Calculated properties

## cubic SrPd₂(111) on an orthorhombic Si₂N₂O(100) substrate
r²SCAN+rVV10 results
shortest distance across: 2.40 Å

## wurtzite zinc sulfide (No. 186)
r²SCAN+rVV10 results
bulk modulus: 81 GPa
experiment: bulk modulus 80 GPa (energy-dispersive x-ray diffraction in a diamond anvil cell)

## BaCo₃O₆ (No. 12)
r²SCAN+U results
distance to the next valence band of its spin: 0.05 eV

## Ba₃ZnPtO₆ (No. 167), V_{Ba} center, in the growth that favours it most
r²SCAN with HSE06 band edges results
remark: further charges may be stable
formation energy with Fermi level at valence band top (charge -1): 3.37 eV
formation energy with Fermi level at valence band top (charge -2): 4.25 eV